Simulation summary

crystal; symmetry; method; result; experiment
wurtzite manganese monoxide; P63mc, hexagonal; r²SCAN+U; "effective electron mass mn* in the direction of lowest mass 0.36 m₀; electron effective mass in the heaviest direction 0.36 m₀; DOS effective mass of electrons mde 0.35 m₀; energy separation to the next conduction band at the CBM 3.07 eV; smallest vertical gap to the next band up among states near the conduction band edge 2.97 eV; smallest principal effective mass of holes 1.76 m₀"; -
potassium hexachloromanganate(IV) (K2MnCl6); Fm-3m, cubic; r²SCAN+rVV10; mean atomic volume 24 Å³ per atom; volume = 24.92 Å³/atom (diffraction)
CaRhGeH; P4/nmm; DFT (r2SCAN); "phonon-limited resistivity at 300 K along the most conductive direction (r2SCAN) 16.89 uOhm cm; ratio of the largest to the smallest principal resistivity calculated with r2SCAN 2.38; electrical resistivity due to phonon scattering at 77 K, calculated with Ziman's formula and the r2SCAN functional 3.16 uOhm cm; phonon-limited temperature coefficient of resistivity α (r2SCAN, 300 K) 0.38 % per K; τ_Drude(300 K) 23.1 fs; unscreened plasma frequency ωp from the r²SCAN functional 3.18 eV"; -
Rb4BrCl3; Pm-3m; DFT-PBEsol; bulk modulus K 16 GPa; -
In4Ir4Sc; R-3m, rhombohedral; DFT (r2SCAN); mean atomic volume 18 Å³ per atom; -
Cs2SbBrCl4; I4mm, tetragonal; r²SCAN+rVV10; ΔEf -1.7 eV atom⁻¹; -
Ta3InSr2O11; P63/m, hexagonal; hybrid DFT (HSE06); ΔEf -2.9 eV atom⁻¹; -
Li2TeCl6; P-31m; hybrid DFT (HSE06); calculated minimum direct energy gap 3.49 eV; -
ZrCu2Zn; Fm-3m; r²SCAN+rVV10; mean atomic volume 14 Å³ per atom; volume = 14.75 Å³/atom (diffraction)
TiRu2Si; Fm-3m, cubic; r²SCAN+rVV10; "crystal density 8.78 g cm⁻³; cohesive energy 6.76 eV atom⁻¹"; -
MoWTaP3; P3m1, trigonal; DFT-PBEsol; bulk modulus K 236 GPa; -
beta-gallium oxide hydroxide; -; r²SCAN+rVV10; "ferroelectric double-well depth 12.9 meV/atom; polarization switching barrier 12.9 meV/atom"; -
Pt8Hf; I4/mmm, tetragonal; DFT (r2SCAN); net magnetization 0.0 μ_B/atom; -
ZnSi2S5; C222, orthorhombic; DFT (r2SCAN); "crystal density 2.77 g cm⁻³; decomposition energy ΔEd (compound minus competing phases) 36 meV/atom; cohesive energy 3.98 eV atom⁻¹"; -
rock salt calcium sulphide; Fm-3m, cubic; DFT (r2SCAN); "crystal density 2.60 g cm⁻³; decomposition energy ΔEd (compound minus competing phases) -399 meV/atom; cohesive energy 4.98 eV atom⁻¹"; density = 2.58 g/cm³ (oldhamite, 298 K), cohesive energy = 222 kcal/mol
Si in Ge(001) at +2.7% strain under Sb at Δμ = −0.2 eV; -; VASP (PBE); "excess surface free energy per unit area 0.405 J/m2; clearing chemical potential -0.640 eV; distance in chemical potential to a phase boundary 0.44 eV; ΔE_seg 0.0551 eV"; -